compound, source, unit cell volume
"SrCuSn2 (Cmcm, Z = 4, diffraction)", measured, "403.8 Å³, or 25.24 Å³ per atom"
"NaNO2 (Imm2, Z = 2, diffraction)", measured, "110.7 Å³, or 13.83 Å³ per atom"
"Ca (ccp, Fm-3m, 4 atoms per cell, 298 K, average of several determinations)", measured, "174.5 Å³, or 43.62 Å³ per atom"
"GdIr4B4 (NdCo4B4 type, P42/n, Z = 2, X-ray diffraction)", measured, "228.1 Å³, or 12.67 Å³ per atom"
"CeNiSn (Pna21, Z = 4, diffraction)", measured, "264.3 Å³, or 22.03 Å³ per atom"
"SnAs (rock salt, Fm-3m, Z = 4)", measured, "187.6 Å³, or 23.45 Å³ per atom"
"K2SbF5 (Cmcm, 32 atoms per cell, diffraction)", measured, "554 Å³, or 17.31 Å³ per atom"
"BaNd2NiO5 (Immm, 18 atoms per cell, diffraction)", measured, "264.6 Å³, or 14.70 Å³ per atom"
"Sb2SeS2 (Pnma, Z = 4, 300 K, powder XRD)", measured, "509.2 Å³, or 25.46 Å³ per atom"
"YVO4 (zircon type, I41/amd, 24 atoms per cell)", measured, "319.2 Å³, or 13.30 Å³ per atom"
"LiIn2Ru (Fm-3m, Z = 4, diffraction)", measured, "267 Å³, or 16.69 Å³ per atom"
"LiAuF4 (C2/c, Z = 4, diffraction)", measured, "293.2 Å³, or 12.22 Å³ per atom"
"Co2MnAl (Fm-3m, Z = 4)", measured, "190.7 Å³, or 11.92 Å³ per atom"
"ScVO4 (I41/amd, Z = 4, X-ray powder diffraction)", measured, "281.7 Å³, or 11.74 Å³ per atom"
"CsCuHfS3 (Cmcm, 24 atoms per cell, single crystal, 173 K, single-crystal X-ray diffraction)", measured, "559.7 Å³, or 23.32 Å³ per atom"
"Sr3Fe2O7 (n = 2 Ruddlesden-Popper, I4/mmm, 24 atoms per cell, ceramic, 1173 K, oxygen-deficient (7-delta), in air, X-ray powder diffraction)", measured, "315.1 Å³, or 13.13 Å³ per atom"
"U3Ni3Sn4 (bcc U3Ni3Sn4 structure, I-43d, 40 atoms per cell, 300 K, diffraction)", measured, "818 Å³, or 20.45 Å³ per atom"
"Ti3B4 (Immm, Z = 2, powder X-ray diffraction)", measured, "135.7 Å³, or 9.69 Å³ per atom"
"Gd3RuO7 (Pna21, Z = 8, 293 K, diffraction)", measured, "1154 Å³, or 13.12 Å³ per atom"
"ZnTe (F-43m, 8 atoms per cell, 300 K)", measured, "227.2 Å³, or 28.40 Å³ per atom"
"NiSb2O6 (trirutile, P42/mnm, Z = 2)", measured, "198.6 Å³, or 11.03 Å³ per atom"
"BaSiPd (P213, 12 atoms per cell, powder X-ray diffraction)", measured, "296.2 Å³, or 24.68 Å³ per atom"
"ZnAl2S4 (spinel, Fd-3m, 56 atoms per cell)", measured, "990.4 Å³, or 17.69 Å³ per atom"
"Bi3Se5O14F (P21, 46 atoms per cell, 296 K, diffraction)", measured, "732.3 Å³, or 15.92 Å³ per atom"
"NiS (millerite, R3m, hexagonal axes, 18 atoms per cell)", measured, "253.3 Å³, or 14.07 Å³ per atom"
"K4RuN6O12 (R-3, hexagonal axes, Z = 3, diffraction)", measured, "1101 Å³, or 15.96 Å³ per atom"
"NiAl (CsCl type, Pm-3m, 2 atoms per cell)", measured, "23.52 Å³, or 11.76 Å³ per atom"
"Na2UBr6 (P-3m1, 27 atoms per cell, diffraction)", measured, "892.8 Å³, or 33.07 Å³ per atom"
"C9H10Br3NO (P-1, 48 atoms per cell, 150 K, diffraction)", measured, "536.1 Å³, or 11.17 Å³ per atom"
"La3Au4 (R-3, hexagonal axes, 42 atoms per cell, single crystal, 295 K, single-crystal X-ray diffraction)", measured, "1062 Å³, or 25.29 Å³ per atom"
"BeCu (CsCl type, Pm-3m, 2 atoms per cell, 298 K)", measured, "19.68 Å³, or 9.84 Å³ per atom"
"C4H9NO2 (P-1, 32 atoms per cell, 150 K, diffraction)", measured, "261.3 Å³, or 8.17 Å³ per atom"